Calculated properties

* monoclinic C₁₅H₁₀F₂N₂O₅ in Pc, no. 7: HSE06 hybrid DFT calculated energy gap 2.99 eV
* SnIrTe in P21/c: HSE06 hybrid DFT calculated energy gap 0.93 eV
* HgPuO4 in P21/c: r²SCAN+U calculated energy gap 1.38 eV
* rhombohedral ordered In₀.₅Al₀.₅Sb in R3m, no. 160, +1.5% biaxial strain in the (0001) plane, other dimensions held: HSE06 hybrid DFT calculated energy gap 0.89 eV
* monoclinic LiNb₃O₈ in P2₁/c, no. 14: HSE06 hybrid DFT calculated energy gap 4.64 eV; vs measured: band gap 3.71 eV (powder, diffuse reflectance)
* KNO₃-IV: r2SCAN meta-GGA calculated energy gap 3.90 eV
* monoclinic K₂SrUCl₈ in P2/m, no. 10: r²SCAN+U calculated energy gap 1.89 eV
* P3S3O2 in I4/mmm: r²SCAN+D3(BJ) calculated energy gap 0.00 eV
* SnAt₂, two-dimensional (2D) nanosheet, two layers, turned 180°, At over Sn: MGGAC calculated energy gap 2.02 eV
* rhombohedral Li₂SeO₄ in R-3, no. 148: HSE06 hybrid DFT calculated energy gap 6.27 eV
* orthorhombic CuScSnSe₃ in Pnma, no. 62: r2SCAN meta-GGA calculated energy gap 1.42 eV
* monoclinic C₂₀H₈N₂S₄ in P2₁/c, no. 14, at 0.5 GPa: HSE06+D3 calculated energy gap 2.64 eV
* orthorhombic TiMoRu₂ in Cmcm, no. 63: r²SCAN+SOC calculated energy gap 0.00 eV
* wurtzite-derived Zn₂PN₃: HSE06 hybrid DFT calculated energy gap 4.15 eV; vs measured: band gap 3.8 eV (powder, 295 K, diffuse reflectance)
* trigonal Mn₅S₆ in P-31c, no. 163: r2SCAN meta-GGA (remark: not the ground state) calculated energy gap 0.00 eV
* monoclinic TlPt(SO₄)₂ in C2/m, no. 12: r2SCAN meta-GGA calculated energy gap 1.45 eV
* trigonal TiNbSiC in P-3m1, no. 164: HSE06 hybrid DFT calculated energy gap 0.00 eV
* orthorhombic Cl in Cmce, no. 64, at 2 GPa: HISS calculated energy gap 5.03 eV
* tetragonal ZrNi₂Si₂ in I4/mmm, no. 139, +2% biaxial strain in the (001) plane, other dimensions held: TM calculated energy gap 0.00 eV
* HfZr7 in Immm, +1.2% biaxial strain in the (100) plane: r2SCAN meta-GGA calculated energy gap 0.00 eV
* orthorhombic AgBiCuO₄ in Imma, no. 74: HSE06 hybrid DFT calculated energy gap 0.34 eV
* rhombohedral WB₂S₄ in R-3m, no. 166: r²SCAN+rVV10 calculated energy gap 1.33 eV
* orthorhombic Dy₃O₄Br in Cmcm, no. 63: HSE06 hybrid DFT (remark: 4f levels left out) calculated energy gap 5.67 eV
* monoclinic MnTaTe₄ in C2/m, no. 12: HSE06 hybrid DFT calculated energy gap 0.00 eV
* KMg2FeAlSi3O12 in P1: HSE06 hybrid DFT calculated energy gap 2.98 eV
* rhombohedral Mn₂AlCr₃S₈ in R-3m, no. 166: HSE06 hybrid DFT calculated energy gap 2.32 eV
* La2PdAl6 in P-3m1: HSE06 hybrid DFT calculated energy gap 0.00 eV
* monoclinic C₇H₁₀N₂O₅ in P2₁, no. 4: HSE06 hybrid DFT calculated energy gap 5.79 eV
* monoclinic ScSbS₂ in C2/c, no. 15: HSE06 hybrid DFT calculated energy gap 0.00 eV
* rhombohedral KIn₂NpCl₆ in R3, no. 146: HSE06 hybrid DFT calculated energy gap 3.54 eV
* pyroxene CaNiGe₂O₆: HSE06 hybrid DFT calculated energy gap 4.36 eV
* cubic Th₃N₄ in I-43d, no. 220: G0W0 with spin-orbit coupling calculated energy gap 2.33 eV; vs measured: Th3N4 (R-3m): band gap 1.7 eV